Y4Ru2Cu [R-3m, #166] by r²SCAN => single-crystal elastic constant C11 125 GPa, single-crystal elastic constant C12 64.1 GPa, single-crystal elastic constant C13 69.6 GPa, single-crystal elastic constant C33 112 GPa, single-crystal elastic constant C44 43.4 GPa, single-crystal elastic constant C14 14.3 GPa
Rb3Pu3VS8 [R-3m, #166] by r2SCAN+rVV10 => Pu local moment 4.51 μ_B, V local moment 1.83 μ_B
BaSrRu2Si2 [P4mm, #99] by r2SCAN+rVV10 => shortest Ru–Si bond length 2.36 Å, shortest Sr–Ru bond length 3.23 Å, shortest Ba–Ru bond length 3.41 Å
NaPbAlF6 [P-31c] by HSE06 => calculated band gap 6.69 eV
Cd2SnSiAs4 [Ama2] by vdW-DF3-opt2 (remark: doubtful: it includes the strain energy of another functional's geometry) => heat of formation -0.08 eV atom⁻¹
Sc6SiGeC2 [Fm-3m, #225], (001) biaxial strain, ε = +1.6% by HSE03 => volume per atom 17.8 Å³ per atom
Pt3Ni3Mg2 [Pmmm, #47], using the Pt3Ni3Zn2 cell parameters by r²SCAN => DOS near EF (about ±0.2 eV) 0.592 states/eV per atom, spin polarisation in the vicinity of the Fermi level -49.23 %, VRH shear modulus G 88.59 GPa, isotropic Young's modulus in the Voigt–Reuss–Hill (VRH) scheme 232.9 GPa, largest local magnetic moment (spin contribution) 0.763 μ_B, Poisson's ratio (Voigt–Reuss–Hill average) 0.314
Mg2Zn4SSe5 [P3m1, #156], neutral Mg vacancy (site 1 of 2), 48-site supercell, all Δμ = 0 relative to the elemental phases by BEEF-vdW => ΔEf 4.61 eV
SmMo2SbO9 [C2/c, #15] by r²SCAN (remark: 4f levels left out) => energy above the hull (EAH) 0.0 meV per atom, density 4.81 g/cm3, formation energy per atom including spin-orbit coupling -2.379 eV atom⁻¹
Ti3Au/germanium(111) contact by r²SCAN => interfacial energy per unit area (γ_int) -0.06 J/m2
K2Y2SnS6 [C2/m, #12] by HSE06 => calculated Eg (direct) 2.71 eV, calculated Eg^SOC 2.36 eV, calculated SOC-corrected minimum direct gap 2.69 eV
PdSn2 [I41/acd] by revPBE+D3 => heat of formation -0.39 eV atom⁻¹ [experimental value: formation enthalpy -0.518 eV per atom (at 300 K, by direct drop calorimetry)]
Pt5Ge [P-1, #2] by r²SCAN => ρλ along the worst axis 10.9 ×10⁻¹⁶ Ω m²
Sn3SeTeS [C2, #5] by HISS (remark: doubtful: the cell and its end members may not have kept one structure) => mixing enthalpy with respect to Immm Sn3SeTe2 and Immm Sn3SeS2 11.04 meV per atom
BaYbI4 [P2/m] by r2SCAN+rVV10 => conduction-band effective mass along b 0.39 m0, electron effective mass at 16° from the normal to the ab plane 0.56 m0, electron mass 16° off the a-axis 1.2 m0
Zr2Fe3Al [R-3m, #166] by r²SCAN => shear modulus G 73.3 GPa, Young's modulus E 185 GPa, ν 0.26, density 6.81 g/cm3, bulk modulus 130 GPa, elastic anisotropy index Aᵁ 0.18
AgIn3As2Te2 [P-4m2] by r²SCAN => shear modulus G 19 GPa, Young's modulus E 51 GPa
Nb2NiRh [P4/mmm, #123] by r²SCAN => bulk modulus B 220 GPa
Ag2TeSeS2 [Cc, #9], (010) surface, terminated by S over Ag, from the bulk band edges by r2SCAN+rVV10 => surface electron affinity 4.38 eV
Ba2Sr2Sb2S [I4/mmm, #139] by r2SCAN+rVV10 shifted to the HSE06 gap => refractive index perpendicular to the c axis at 589 nm 3.63, c-axis refractive index at 589 nm 3.40
GST124(0001) on a bismuth telluride (0001) substrate by r2SCAN+rVV10 => work of interfacial separation 0.33 J/m2, closest atomic contact across the interface 3.88 Å
cation-ordered rock-salt Li3NbO4 by r²SCAN (remark: signs depend on the cell's orientation) => r41^ion -0.89 pm/V
NaLa2WO6 [P2_1/c, #14] by r2SCAN+U => Na-site Vzz -0.33 ×10²¹ V/m², Na-site field-gradient asymmetry parameter 0.71, magnitude of CQ(Na) 0.820 MHz, Na NQR frequency ν_NQR (highest line) 0.443 MHz, La-site Vzz -13.1 ×10²¹ V/m², La-site field-gradient asymmetry parameter 0.45
Cmcm Pd3S(110) on I4mm BaSrTi2O6(100) [perovskite (110)] by r2SCAN+rVV10 => closest atomic contact across the interface 2.08 Å, interfacial dipole energy 0.947 eV
C4H12N12Na2O6 [C2/m, #12] by r2SCAN+rVV10 => b-axis hole mass mh,b 14 m0, effective mass of holes at 20° to the a-axis 27 m0
Ba2PCl [R-3m, #166], temperature: 300 K by r2SCAN+rVV10 => median velocity of phonons carrying heat along the worst-conducting direction 0.98 km s⁻¹, median relaxation time τ of the heat carriers in the most thermally resistive direction 9.4 ps
Cu6MgO8 [Fm-3m, #225] by r²SCAN => rms vibrational amplitude of copper along a single axis at T = 298 K 0.075 Å, rms vibrational amplitude of magnesium along a single axis at T = 298 K 0.083 Å, rms vibrational amplitude of oxygen along a single axis at T = 298 K 0.083 Å
InTaS2 [P6_3/mmc, #194] by r²SCAN => current spin polarization (I_maj − I_min)/(I_maj + I_min) 0.00 %, lowest intraband plasma frequency over all polarization directions 2.44 eV, ħω_p (largest principal component) 3.21 eV, resistivity × mean free path (ρλ) 25.5 10⁻¹⁶ Ω m², resistivity–mean free path product along the most favorable axis 21.7 10⁻¹⁶ Ω m², ρλ figure of merit along the least favorable axis 39.3 10⁻¹⁶ Ω m²
HgxPb1−xTe (x = 0.636) [Cm, #8], random solid solution by r2SCAN+rVV10 (remark: The cell didn't keep the structure that is given, since its atoms moved up to 2.8 Å from their sites and it was strained by 33%, so its values are those of a distorted form; The semilocal gap was 0.11 eV narrower at other k-points than at the end members' valleys, so the gap is too wide by about that) => mixing energy -32.9 meV per atom, symmetric Margules parameter W -0.284 eV per shared site, density 8.11 g/cm3, excess volume relative to Vegard's law -2.3 %
Ca3SbAs [Pmmn] by r2SCAN+rVV10 => single-crystal elastic constant C44 24.9 GPa, single-crystal elastic constant C55 35.9 GPa, single-crystal elastic constant C66 27.8 GPa
TiNbB4 [Immm, #71] by r²SCAN => bulk modulus B 280 GPa
ScAgGa [P-6m2, #187] by PET-MAD-S 1.6 (machine-learned potential) => frequency of the lowest Γ-point optical mode (negative values denote imaginary frequencies) 74.86 cm^-1